ScRh3(100) [Pm-3m] on an ErSb(100) [Fm-3m] substrate by r²SCAN+rVV10 => work of separation W_sep 3.02 J m⁻², closest atomic contact across the interface 2.57 Å, work function difference (ScRh3 minus ErSb) 0.83 eV
AuAg3Se2(10-10) surface (R32, No. 155), thickness t = 8.4 Å by PBEsol => surface energy σ 0.20 J m⁻²
Zn2Sn2As3P (C2) by r2SCAN => bulk modulus B_0 65 GPa
GaN/Zr0.7Ta0.3O2.15 interface by r²SCAN with hybrid band edges (remark: a learned potential made the glass; this method failed a lab check: barrier for electrons) => electron barrier from GaN into Zr0.7Ta0.3O2.15 1.433 eV
Y6CTe3S2 (C2/m) by r2SCAN => C46 18.6 GPa
ZnSnS2 (P63mc, No. 186) by r²SCAN+rVV10 => directionally averaged hole effective mass (harmonic mean) 0.508 m0
NaSbTeS (R3m) by r²SCAN+rVV10 shifted to the HSE06 gap => calculated E_onset − E_g 0.35 eV, direct optical absorption onset E_onset at 10 μm⁻¹ 2.09 eV, α_direct at λ = 589 nm 11 per μm, ideal solar conversion efficiency of a 0.5 micron thick PV cell without phonon-assisted absorption 18.3 %
PtNb4Ta4 (I4/mmm, No. 139) by r2SCAN (remark: metallic, and in good metals electrons carry most of the heat) => ratio of bulk to shear moduli (K/G) 2.92, longitudinal sound velocity v_L 4.71 km s⁻¹, shear wave velocity 2.28 km s⁻¹, average speed of sound 2.57 km s⁻¹, T_D 294 K, lower limit of lattice thermal conductivity 0.76 W/m-K
Rh4LaGe6 (I-42m, No. 121) by r2SCAN => Im ε_inter at ħω = 0.5 eV 32, Im ε_inter at ħω = 0.75 eV 16, Im ε_inter at ħω = 1 eV 14, Im ε_inter at ħω = 1.25 eV 14, Im ε_inter at ħω = 1.5 eV 12, Im ε_inter at ħω = 2 eV 21
InMg2Rh3 (P4/mmm, No. 123) by r²SCAN+D3(BJ) => average DOS within approximately ±0.2 eV of the Fermi level 0.386 states/eV per atom
CuRu5Y6 (Immm, No. 71) by r2SCAN => Fermi-level DOS projected onto Y 4d orbitals (per eV per Y atom) 0.40, Fermi-level DOS projected onto Ru 4d orbitals (per eV per Ru atom) 0.48, Fermi-level DOS projected onto Cu 3d orbitals (per eV per Cu atom) 0.083
Ni10ScY (Pmmm, No. 47) by r2SCAN => magnetic moment per atom 0.32 μB per atom
VK3O3S (P21/m, No. 11), barium on the potassium site (Ba_K), reduced coordinates (0.26, 0.25, 0.5), position 2e by r²SCAN with HSE06 band edges (remark: further charges may be stable) => no-phonon line energy for hole trapping by the defect in charge state 0 3.39 eV, Franck-Condon shift d_FC for capture of a hole by a center of charge 0 0.44 eV, average phonon energy ⟨ħω⟩ for hole trapping at a defect of charge 0 72 meV, lower bound on the Huang–Rhys factor S for hole capture in charge state 0 6.1, classical activation energy for non-radiative capture of a hole by the defect with charge 0 4.97 eV, luminescence band maximum for radiative capture of a hole by the defect with charge 0 2.95 eV
V3UO10 (P-1, No. 2) by r²SCAN+U (remark: without LO-TO splitting) => top zone-centre optical mode 992 cm^-1
Sn5Au6Nd3 (Pmmn, No. 59) by r2SCAN => density of electronic states at ε_F 0.35 per eV per atom
C12H4Br4O2 (P21/c) by r²SCAN+rVV10 => mean atomic volume 14.2 A^3/atom; vs observed: volume = 14.55 Å³/atom (100 K, diffraction)
Pd2AcLiGe2 (P-3m1, No. 164) by r2SCAN => Im ε_inter at ħω = 0.5 eV 40, Im ε_inter at ħω = 0.75 eV 37, Im ε_inter at ħω = 1 eV 23, Im ε_inter at ħω = 1.25 eV 13, Im ε_inter at ħω = 1.5 eV 13, Im ε_inter at ħω = 2 eV 14
Pt3Co (Pm-3m, No. 221) by r2SCAN => bulk modulus B_0 244 GPa
Al3Pt2Sc2Ge (Cm, No. 8) by r2SCAN => ρ × λ (worst axis) 48.6 ×10⁻¹⁶ Ω m²
VNiZn (Pmmn) by r2SCAN => Drude plasma frequency 4.14 eV, Fermi-surface rms average of v_F 3.57 ×10⁵ m/s, interconnect figure of merit ρλ 11.9 ×10⁻¹⁶ Ω m², lowest plasma frequency ω_p 3.03 eV, largest principal value of ω_p 5.04 eV, ρλ product along the best axis 7.62 ×10⁻¹⁶ Ω m²
skutterudite RhAs3 by r²SCAN with spin–orbit coupling (remark: The undoped crystal's own electrons and holes change the coefficient by 10 μV/K or more up to 10¹⁸ per cm³ at 300 K, up to 10¹⁹ at 600 K and up to 10¹⁹ at 900 K, and the second set's often at heavier doping and lower temperature too. Those values hang on the gap, and on giving electrons and holes the same relaxation time. r2SCAN can close a real gap. HSE06 gives these bands a gap of 0.04 eV) => n_i at 300 K 3.6e+18 per cm³, n_i at 600 K 1.6e+19 per cm³, n_i at 900 K 3.7e+19 per cm³
Ge3Sn2SeTe4 (Imm2, No. 44), (001) in-plane biaxial strain of +1% by HSE06 => calculated direct band gap 0.316 eV, total energy per atom referenced to zero strain 1.711 meV atom⁻¹, direction-averaged in-plane stress σ_ip (positive for tension) 0.972 GPa
Al2AsSb (P-4m2, No. 115) by PBEsol (remark: without LO-TO splitting) => top zone-centre optical mode 356 cm^-1
BiS2 (C2/m) by HSE06 with spin–orbit coupling => Seebeck coefficient α (undoped, direction of maximum σ, T = 600 K) -217 μV/K, Seebeck coefficient α (undoped, direction of maximum σ, T = 900 K) -107 μV/K, 600 K undoped thermopower along the axis of second-highest σ 557 μV/K, 900 K undoped thermopower along the axis of second-highest σ 419 μV/K, Seebeck coeff. (intrinsic, 3rd most conductive direction, 600 K) 550 μV/K, Seebeck coeff. (intrinsic, 3rd most conductive direction, 900 K) 332 μV/K
Nb2SrO6 (C2/m, No. 12) by AM05 => calculated band gap 3.48 eV; vs observed: Nb2SrO6 (P21/c): band gap = 4.18 eV (powder, UV-vis diffuse reflectance absorption edge)
NiBaLiF6 (Cc, No. 9) by r²SCAN+U => m_e* (28° from [101]) 14 m0
AgPdY2 (Fm-3m, No. 225) by r2SCAN => density of electronic states at ε_F 0.70 per eV per atom
In2Se3 (Imm2, No. 44), chromium on the indium site (Cr_In) by r²SCAN+rVV10 with HSE06 band edges => no-phonon line energy for hole trapping by the defect in charge state -1 0.79 eV, Franck-Condon shift d_FC for capture of a hole by a center of charge -1 0.20 eV, average phonon energy ⟨ħω⟩ for hole trapping at a defect of charge -1 22 meV, lower bound on the Huang–Rhys factor S for hole capture in charge state -1 9.0, classical activation energy for non-radiative capture of a hole by the defect with charge -1 0.46 eV, luminescence band maximum for radiative capture of a hole by the defect with charge -1 0.60 eV
TiZr4Hf3N8 (R-3m, No. 166) by HSE06 => calculated band gap 0.00 eV
Zn2PdCa6 (Immm, No. 71) by r2SCAN => Drude plasma frequency 2.36 eV, Fermi-surface rms average of v_F 2.80 ×10⁵ m/s, interconnect figure of merit ρλ 27.9 ×10⁻¹⁶ Ω m², lowest plasma frequency ω_p 2.13 eV, largest principal value of ω_p 2.64 eV, ρλ product along the best axis 25.9 ×10⁻¹⁶ Ω m²
ScY (P-3m1, No. 164) by r2SCAN => net magnetization 0.27 T, spin polarisation at the Fermi level 1 %
CoNi4Cu (P4/mmm) by r2SCAN => shortest Ni–Ni distance 2.45 Å, shortest Co–Co distance 2.46 Å, shortest Cu–Cu distance 2.46 Å